Crystal; Symmetry; System; Theory; Result; measured
ordered Mg1.5Zn1.5Pd; Cmcm, no. 63; -; r2SCAN; "Im ε_inter at ħω = 0.5 eV 111; Im ε_inter at ħω = 0.75 eV 66; Im ε_inter at ħω = 1 eV 43; Im ε_inter at ħω = 1.25 eV 25; Im ε_inter at ħω = 1.5 eV 16; Im ε_inter at ħω = 2 eV 8.5"; -
farringtonite (Mg3(PO4)2); -; -; HSE06; heat of formation -2.75 eV per atom; formation enthalpy -3780.7 kJ/mol (farringtonite, 298 K)
BaSr2MnS4; Cmcm; -; r2SCAN+rVV10; "mean Bader charge on barium atoms 1.51 e; mean Bader charge on strontium atoms 1.51 e; mean Bader charge on manganese atoms 1.13 e; mean Bader charge on sulfur atoms -1.42 e"; -
Cd1 Cs3 Pu2 S6; C2/m, no. 12; -; HSE06; computed Eg 0.22 eV; -
At1 Br1 In1; Cm, no. 8; -; HSE06; "computed smallest direct gap 3.07 eV; computed band gap with SOC 2.35 eV; computed lowest direct energy gap with spin–orbit effects 2.66 eV"; -
LiTiSe2; P-3m1; start: r²SCAN; G0W0 from r2SCAN; "quasiparticle residue ZF at the Fermi surface in G₀W₀ starting from r2SCAN 0.59; G0W0 band narrowing at the Fermi level (r2SCAN starting point) 6 %; occupied quasiparticle bandwidth from one-shot GW on r2SCAN 7.00 eV"; -
Fe3 Mo1; P6_3/mmc, no. 194; -; PBEsol+SOC; computed Eg 0.00 eV; -
B6 Fe21 Mo2; Fm-3m, no. 225; -; r2SCAN; "N_4d(EF) of Mo in states/(eV·Mo atom) 0.54; N_3d(EF) of Fe in states/(eV·Fe atom) 0.42; N_2p(EF) of B in states/(eV·B atom) 0.15"; -
Ag1 Ba2 Ir1 O6; Fm-3m, no. 225; -; r2SCAN; "Im ε_inter at ħω = 3 eV 6.3; Im ε_inter at ħω = 5 eV 2.7"; -
Fe5 Ge1 Pt6; Immm, no. 71; -; r2SCAN; "dNN(Fe–Pt) 2.59 angstrom; dNN(Pt–Ge) 2.64 angstrom; Fe–Fe nearest-neighbor distance 2.67 angstrom"; -
Cd1 Cl5 Co1 K1; C2/c, no. 15; -; r2SCAN+U+rVV10; "dNN(Co–Cl) 2.27 angstrom; dNN(Cd–Cl) 2.50 angstrom; dNN(K–Cl) 3.06 angstrom"; -
Ag1 O5 Pb1 Pu1; C2/c, no. 15; -; r2SCAN; magnetization M 0.00 μ_B/atom; -
In1 La4 Zn2; R-3m, no. 166; point defect O_{i}^{0}, 28 atoms per supercell; HSE06; D(E) averaged from about 0.4 eV below to about 0.4 eV above EF 0.701 states/eV per atom; -
Ge1 In2 Li2 Se6; Cc, no. 9; -; HSE06; "a-axis length 12.891 angstrom; cell parameter along the b axis 7.561 angstrom; cell length c 12.803 angstrom; angle between the a and c axes 109.60 degrees"; a = 12.723, b = 7.453, c = 12.67 Å (single crystal, 296 K, single-crystal diffraction, on the paper's own axes)
In8 Mg1 Pd6; R-3, no. 148; -; r2SCAN; "Im ε_inter at ħω = 0.5 eV 43; Im ε_inter at ħω = 0.75 eV 22; Im ε_inter at ħω = 1 eV 18; Im ε_inter at ħω = 1.25 eV 13; Im ε_inter at ħω = 1.5 eV 14; Im ε_inter at ħω = 2 eV 19"; -
Pd1 Pt1 Sc2; Fm-3m, no. 225; -; r2SCAN; "number of 3d electrons per scandium atom in filled states 1.8; occupied Sc 3d band center relative to the Fermi level -2.79 eV; number of 4d electrons per palladium atom in filled states 9.3; occupied Pd 4d band center relative to the Fermi level -3.65 eV; number of 5d electrons per platinum atom in filled states 9.0; occupied Pt 5d band center relative to the Fermi level -3.94 eV"; -